Compound, Space group, System, Theory, Remark, Result, measured
strontium nickel molybdenum oxide Sr2NiMoO6, "Fm-3m, No. 225", -, r²SCAN+U, -, mean atomic volume 12.2 Å³ per atom, Sr2NiMoO6 (I4/m): volume = 12.16 Å³/atom (diffraction)
Rb2CmCl5, "Pnma, No. 62", -, r²SCAN+rVV10, -, mean Bader charge on rubidium atoms 0.86 e; mean net Bader charge per curium atom 2.07 e; mean Bader charge on chlorine atoms -0.76 e, -
beryllium tin nitride BeSnN2, "Pna21, No. 33", at a temperature of 600 K, r²SCAN, -, a-axis lattice thermal conductivity of a single 100 nm grain 4.7 W m⁻¹ K⁻¹; grain-interior phonon thermal conductivity parallel to b at 100 nm grain size 5.4 W m⁻¹ K⁻¹; c-axis lattice thermal conductivity of a single 100 nm grain 5.5 W m⁻¹ K⁻¹, -
tetragonal FePt(101) on a hexagonal Hf(0001) substrate, -, -, r²SCAN+rVV10, -, work of separation 4.79 J/m2; closest atomic contact across the interface 2.62 Å; contact potential difference Φ(film) − Φ(substrate) 0.27 eV, -
AmOCl, "P4/nmm, No. 129", -, r²SCAN, -, Am 6d partial density of states at the Fermi level per eV per Am atom 0.048; Am 5f partial density of states at the Fermi level per eV per Am atom 0.82; O 2p partial density of states at the Fermi level per eV per O atom 0.10; Cl 3p partial density of states at the Fermi level per eV per Cl atom 0.016, -
tungsten nitride WN2, "P-6m2, No. 187", -, r²SCAN, -, shear modulus μ 240 GPa; Young's modulus E 592 GPa, -
GaAs/ZnS0.25Te0.75 on GaAs0.75Sb0.25(110), -, -, HSE06 with spin–orbit coupling, this method failed a lab check: barrier for electrons, conduction-band edge of the second layer above that of the first layer 0.771 eV, -
gallium phosphide GaP, -, nearest-neighbor N_P–V_P pair, r²SCAN, N_P–v_P can rearrange into a lower defect, metastable (2+/3+) CTL above the VBM -0.02 eV; metastable (+/2+) CTL above the VBM -0.16 eV; metastable (0/+) CTL above the VBM 0.86 eV; metastable (-/0) CTL above the VBM 0.79 eV; metastable (2-/-) CTL above the VBM 1.64 eV, -
tetragonal SnO(001) on a trigonal Se(10-10) substrate, -, -, r²SCAN+rVV10, -, work of separation 0.230 J/m2; closest atomic contact across the interface 3.35 Å; interface dipole -0.125 eV, -
InPO4, Pnma, -, GW (G0W0 from r²SCAN), -, computed band gap E_g 6.02 eV, "InPO4 (orthorhombic, Cmcm): band gap = 4.5 eV"
Ga8SbAs7, F-43m, "Si on Ga's site, site 16e at 0.13 0.13 0.13, in the growth that favours it most", r²SCAN with HSE06 band edges, -, charge-state +1 formation energy (E_F at the VB maximum) -0.10 eV; charge-state 0 formation energy (E_F at the VB maximum) 0.81 eV, -
Pd-Ag compound Pd3Ag7, "C2/m, No. 12", -, r²SCAN, -, 44 component of the elastic stiffness tensor in Voigt notation 57.8 GPa; 55 component of the elastic stiffness tensor in Voigt notation 25.8 GPa; 66 component of the elastic stiffness tensor in Voigt notation 50.3 GPa; 15 component of the elastic stiffness tensor in Voigt notation 14.0 GPa; 25 component of the elastic stiffness tensor in Voigt notation 4.0 GPa; 35 component of the elastic stiffness tensor in Voigt notation -15.7 GPa, -